## wurtzite mercury telluride
r2SCAN meta-GGA results
volume: 35.6 Å³/atom
measured: HgTe (F-43m): volume = 33.70 Å³/atom (diffraction)

## famatinite Cu3SbS4(1 0 2) slab in I-42m
PET-MAD, on structures that it relaxed and DFT didn't results
remark: on (102), O next to Cu, H to S
barrier to splitting gaseous H2O by a learned potential, which relaxed the structures: 0.78 eV
barrier to splitting adsorbed H2O by a learned potential, which relaxed the structures: 1.32 eV
transition-state energy for splitting H2O by a learned potential, which relaxed the structures: 0.782 eV
energy of H2O's fragments side by side by a learned potential, which relaxed the structures: 0.66 eV